Within PET-OMAD-S (machine-learned potential), rhombohedral AlCo in R$\bar{3}$m, no. 166 is found to have an average linear CTE at room temperature of 9.592 ppm/K, a macroscopic Grüneisen parameter at room temperature of 1.636, an isobaric heat capacity at room temperature of 43.48 J/(mol K) and an entropy at 298.15 K of 42.36 J/(mol K). In experiments on AlCo (cubic, Pm-3m), the standard entropy is 54.4 J/(mol K) (298 K).
Within PET-OMAD-S (machine-learned potential), hexagonal RuIr$_{7}$ in P$\bar{6}$m2, no. 187 is found to have an average linear CTE at room temperature of 7.783 ppm/K, a macroscopic Grüneisen parameter at room temperature of 2.965, an isobaric heat capacity at room temperature of 194.40 J/(mol K) and an entropy at 298.15 K of 273.28 J/(mol K).
Within PET-OMAD-S (machine-learned potential), cubic Bi$_{3}$Ga$_{4}$Sb in P$\bar{4}$3m, no. 215 is found to have an average linear CTE at room temperature of 2.896 ppm/K, a macroscopic Grüneisen parameter at room temperature of 0.280, an isobaric heat capacity at room temperature of 193.20 J/(mol K) and an entropy at 298.15 K of 364.00 J/(mol K).
tetragonal Pt$_{4}$SO$_{3}$ in I$\bar{4}$2m, no. 121 was studied in PET-OMAD-S (machine-learned potential), where its average linear CTE at room temperature equals 5.519 ppm/K, its macroscopic Grüneisen parameter at room temperature equals 1.016, its isobaric heat capacity at room temperature equals 161.76 J/(mol K) and its entropy at 298.15 K equals 196.88 J/(mol K).
CrMo in Fd-3m was studied in PBEsol (remark: doubtful: differences from other cells or methods may come from unequal k-meshes, smearings or other settings), where its average linear CTE at room temperature equals 6.471 ppm/K, its macroscopic Grüneisen parameter at room temperature equals 1.859, its isobaric heat capacity at room temperature equals 46.04 J/(mol K) and its entropy at 298.15 K equals 52.36 J/(mol K).
Within LDA, Li2Al2SiGe in P-4m2 is found to have an average linear CTE at room temperature of 12.06 ppm/K, a macroscopic Grüneisen parameter at room temperature of 1.148, an isobaric heat capacity at room temperature of 129.66 J/(mol K) and an entropy at 298.15 K of 132.12 J/(mol K).
hexagonal AlPd$_{2}$Hf in P6$_{3}$/mmc, no. 194 was studied in PET-OMAD-S (machine-learned potential), where its average linear CTE at room temperature equals 8.522 ppm/K, its macroscopic Grüneisen parameter at room temperature equals 1.652, its isobaric heat capacity at room temperature equals 94.96 J/(mol K) and its entropy at 298.15 K equals 136.48 J/(mol K). When AlPd2Hf (cubic Heusler, Fm-3m) is measured, the linear thermal expansion coefficient is 14 10⁻⁶/K (293 to 723 K, high-temperature powder x-ray diffraction).
post-perovskite RuCaO$_{3}$ was studied in PET-OMAD-S (machine-learned potential), where its average linear CTE at room temperature equals 9.232 ppm/K, its macroscopic Grüneisen parameter at room temperature equals 1.520, its isobaric heat capacity at room temperature equals 100.40 J/(mol K) and its entropy at 298.15 K equals 94.80 J/(mol K).
cubic BAs in F$\bar{4}$3m, no. 216 was studied in PET-OMAD-S (machine-learned potential), where its average linear CTE at room temperature equals 3.970 ppm/K, its macroscopic Grüneisen parameter at room temperature equals 0.755, its isobaric heat capacity at room temperature equals 34.80 J/(mol K) and its entropy at 298.15 K equals 32.98 J/(mol K). When it is measured, the linear thermal expansion coefficient is 4.2 10⁻⁶/K (zinc blende, 300 to 773 K, powder XRD), the Grüneisen parameter is 0.84 (300 K, from expansion and specific heat), the heat capacity is 34.99 J/(mol K) (298 K) and the standard entropy is 31.5 J/(mol K) (298 K).
Within PBEsol, ε-HfH2 in I4/mmm is found to have an average linear CTE at room temperature of 5.556 ppm/K, a macroscopic Grüneisen parameter at room temperature of 1.351, an isobaric heat capacity at room temperature of 29.463 J/(mol K) and an entropy at 298.15 K of 40.50 J/(mol K).
Within PBEsol, hexagonal NbS in P$\bar{6}$m2, no. 187 is found to have an average linear CTE at room temperature of 7.501 ppm/K, a macroscopic Grüneisen parameter at room temperature of 1.815, an isobaric heat capacity at room temperature of 45.02 J/(mol K) and an entropy at 298.15 K of 48.06 J/(mol K).
hcp Re in P6$_{3}$/mmc, no. 194 was studied in r2SCAN, where its average linear CTE at room temperature equals 5.844 ppm/K, its macroscopic Grüneisen parameter at room temperature equals 2.506, its isobaric heat capacity at room temperature equals 24.89 J/(mol K) and its entropy at 298.15 K equals 37.27 J/(mol K). Experiment gives it a linear thermal expansion coefficient of 6.7 10⁻⁶/K (hcp), a Grüneisen parameter of 2.44, a heat capacity of 25.5 J/(mol K) (298.15 K, evaluated compilation) and a standard entropy of 8.887 cal/(mol K) (hexagonal close-packed, 298.16 K).
tetragonal CuSrSF in P4/nmm, no. 129 was studied in r2SCAN, where its average linear CTE at room temperature equals 21.20 ppm/K, its macroscopic Grüneisen parameter at room temperature equals 2.072, its isobaric heat capacity at room temperature equals 96.24 J/(mol K) and its entropy at 298.15 K equals 132.12 J/(mol K).
Au in Fm-3m was studied in PET-OMAD-S (machine-learned potential), where its average linear CTE at room temperature equals 16.72 ppm/K, its macroscopic Grüneisen parameter at room temperature equals 3.353, its isobaric heat capacity at room temperature equals 25.77 J/(mol K) and its entropy at 298.15 K equals 48.54 J/(mol K). Experiment gives it a linear thermal expansion coefficient of 14.2 10⁻⁶/K (298 K, CRC Handbook value), a Grüneisen parameter of 2.97, a heat capacity of 25.4 J/(mol K) (bulk) and a standard entropy of 47.4 J/(mol K) (298.15 K, evaluated compilation).
Within PBEsol, MgSO4 in Cmcm is found to have an average linear CTE at room temperature of 12.85 ppm/K, a macroscopic Grüneisen parameter at room temperature of 1.085, an isobaric heat capacity at room temperature of 97.56 J/(mol K) and an entropy at 298.15 K of 90.06 J/(mol K). In experiments on it, the linear thermal expansion coefficient is 12.5 10⁻⁶/K (300 K, neutron powder diffraction). In experiments on MgSO4 (orthorhombic), the standard entropy is 91.6 J/(mol K) (298 K). In experiments on MgSO4 (phase not stated), the heat capacity is 23 cal/(mol K) (298 K).
Rh in Fm-3m was studied in r2SCAN, where its average linear CTE at room temperature equals 8.193 ppm/K, its macroscopic Grüneisen parameter at room temperature equals 2.366, its isobaric heat capacity at room temperature equals 24.83 J/(mol K) and its entropy at 298.15 K equals 31.71 J/(mol K). Measurements on it find a linear thermal expansion coefficient of 8 10⁻⁶/K (at STP), a Grüneisen parameter of 2.26 (at normal volume (V/V0 = 1)), a heat capacity of 5.98 cal/(mol K) (fcc, 298 K) and a standard entropy of 7.53 cal/(mol K) (fcc).
rhombohedral SrBa$_{2}$Si$_{6}$ in R$\bar{3}$, no. 148 was studied in r2SCAN, where its average linear CTE at room temperature equals 10.28 ppm/K, its macroscopic Grüneisen parameter at room temperature equals 1.109, its isobaric heat capacity at room temperature equals 207.18 J/(mol K) and its entropy at 298.15 K equals 273.06 J/(mol K).
Pt4SeS3 in I-42m was studied in PBEsol, where its average linear CTE at room temperature equals 3.281 ppm/K, its macroscopic Grüneisen parameter at room temperature equals 0.662, its isobaric heat capacity at room temperature equals 176.88 J/(mol K) and its entropy at 298.15 K equals 240.40 J/(mol K).
Within PBEsol, tetragonal HfGeO$_{4}$ in I4$_{1}$/a, no. 88 is found to have an average linear CTE at room temperature of 4.368 ppm/K, a macroscopic Grüneisen parameter at room temperature of 1.042, an isobaric heat capacity at room temperature of 108.72 J/(mol K) and an entropy at 298.15 K of 101.16 J/(mol K).
Within PET-OMAD-S (machine-learned potential), rock-salt SrSe in Fm$\bar{3}$m, no. 225 is found to have an average linear CTE at room temperature of 18.06 ppm/K, a macroscopic Grüneisen parameter at room temperature of 1.673, an isobaric heat capacity at room temperature of 49.86 J/(mol K) and an entropy at 298.15 K of 82.16 J/(mol K).
Within PBEsol, Sc3CSn in Pm-3m is found to have an average linear CTE at room temperature of 8.183 ppm/K, a macroscopic Grüneisen parameter at room temperature of 1.335, an isobaric heat capacity at room temperature of 110.25 J/(mol K) and an entropy at 298.15 K of 128.50 J/(mol K).
Within PBEsol, ZrGeO4 in I41/amd is found to have an average linear CTE at room temperature of 2.405 ppm/K, a macroscopic Grüneisen parameter at room temperature of 0.562, an isobaric heat capacity at room temperature of 110.28 J/(mol K) and an entropy at 298.15 K of 105.66 J/(mol K).
Within PBEsol, cubic In$_{2}$Pd in Fm$\bar{3}$m, no. 225 is found to have an average linear CTE at room temperature of 13.55 ppm/K, a macroscopic Grüneisen parameter at room temperature of 1.961, an isobaric heat capacity at room temperature of 75.33 J/(mol K) and an entropy at 298.15 K of 127.26 J/(mol K).
orthorhombic InP in Cmc2$_{1}$, no. 36 was studied in PBEsol, where its average linear CTE at room temperature equals 3.743 ppm/K, its macroscopic Grüneisen parameter at room temperature equals 0.506, its isobaric heat capacity at room temperature equals 45.28 J/(mol K) and its entropy at 298.15 K equals 65.08 J/(mol K). Experimentally, InP (F-43m) has a linear thermal expansion coefficient of 4.56 10⁻⁶/K, a Grüneisen parameter of 0.6 (high-temperature value, thermal expansion) and a standard entropy of 59.75 J/(mol K) (298 K). Experimentally, InP (zincblende, F-43m) has a heat capacity of 45.2 J/(mol K) (300 K, labelled c_v).